{"compound": "ZrFeCo", "space_group": "Imma, #74", "system": "double counting: fixed, kelvin: 600", "method": "PBEsol+DMFT at 600 K with a fixed double counting, paramagnetic", "DMFT gap in the paramagnetic phase [eV]": 0.0, "mass enhancement m*/m from DFT+DMFT": 2.0, "DMFT electronic specific heat coefficient per formula unit [mJ/(mol K²)]": 22.1, "largest long-lived local moment along one axis in paramagnetic DMFT [Bohr magnetons]": 1.0, "largest equal-time local moment ⟨m_z²⟩^(1/2) from dynamical mean-field theory (DMFT) [Bohr magnetons]": 2.05}
{"compound": "La3GaO6", "space_group": "Cmc21, #36", "method": "r2SCAN", "DOS effective mass of electrons mde [mₑ]": 0.68, "m*e along the lightest axis [mₑ]": 0.63, "largest principal value of the conduction-band effective mass tensor [mₑ]": 0.85, "interband spacing to the next-higher band at the electron band edge [eV]": 0.70, "hole DOS mass [mₑ]": 8.03, "smallest principal effective mass of holes [mₑ]": 2.08}
{"compound": "CsPt2S3", "space_group": "R-3m", "method": "r2SCAN+rVV10", "formation energy per atom [eV atom⁻¹]": -0.82}
{"compound": "K3BiF6", "space_group": "Fm-3m, #225", "method": "HSE06", "magnetic moment per atom [μ_B/atom]": 0.00}
{"compound": "TmAu", "space_group": "Cmcm, #63", "method": "PBEsol", "remark": "4f moments left out", "magnetic moment per atom [μ_B/atom]": 0.00}
{"compound": "thallium indium disulfide", "space_group": "I4/mcm, #140", "method": "PBEsol", "remark": "without LO-TO splitting", "top zone-centre optical mode [cm-1]": 330}
{"compound": "NaEuCl4", "space_group": "P-1, #2", "method": "r2SCAN+rVV10", "remark": "the magnetic order is undecided", "magnetic moment per atom [μ_B/atom]": 1.00}
{"compound": "MnCoGe", "space_group": "Ima2, #46", "method": "r2SCAN", "maximum local moment m_max [Bohr magnetons]": 3.49, "Js [T]": 1.31, "modulus of the electron spin polarization P(EF) [%]": 4, "min(E_non-FM) − EFM [meV per magnetic atom]": 109, "observed": "MnCoGe (Pnma): net moment 1.38 μB/atom; MnCoGe (hexagonal Ni2In-type, P63/mmc): ordered moment 2.4 μB (for Mn, NMR)"}